Reported measurements

SrSe (rock salt, Fm-3m, 8 atoms per cell) by measurement -> cell volume V 243.7 Å³, or 30.46 Å³ per atom
La2ClCN3 (Cmmm, 28 atoms per cell, single crystal, 293 K, single-crystal X-ray diffraction) by measurement -> cell volume V 510.5 Å³, or 18.23 Å³ per atom